Values from experiment

Researchers measured PbF2 (fluorite, Fm-3m, 12 atoms per cell) and found that its unit cell volume is 208.6 Å³.
Researchers measured Ba3P4 (Fdd2, 56 atoms per cell) and found that its unit cell volume is 1666 Å³.
When LiH4C2O4 (P-1, Z = 4, 120 K, diffraction) is measured, the unit cell volume is 385.6 Å³.
Researchers measured AgBiSe2 (R-3m, hexagonal axes, 12 atoms per cell, diffraction) and found that its unit cell volume is 297.3 Å³.
Researchers measured NaGdO2 (tetragonal α-LiFeO2 structure, I41/amd, 16 atoms per cell) and found that its unit cell volume is 228.4 Å³.
When NaY(WO4)2 (alloy, I-4, 24 atoms per cell, 295 K, powder X-ray diffraction) is measured, the unit cell volume is 304.7 Å³.
When CuSbS2 (Pnma, 16 atoms per cell, diffraction) is measured, the unit cell volume is 331.2 Å³.
Researchers measured Li (Im-3m, 2 atoms per cell, 20 K, diffraction) and found that its unit cell volume is 42.09 Å³.
Researchers measured KF(HF)3 (R-3c, hexagonal axes, Z = 6, 173 K) and found that its unit cell volume is 569.3 Å³.
When LiYbF4 (scheelite, I41/a, 24 atoms per cell) is measured, the unit cell volume is 279.1 Å³.
Researchers measured K (Im-3m, 2 atoms per cell) and found that its unit cell volume is 142.6 Å³.
When K2HgO2 (I4/mmm, 10 atoms per cell, diffraction) is measured, the unit cell volume is 214.7 Å³.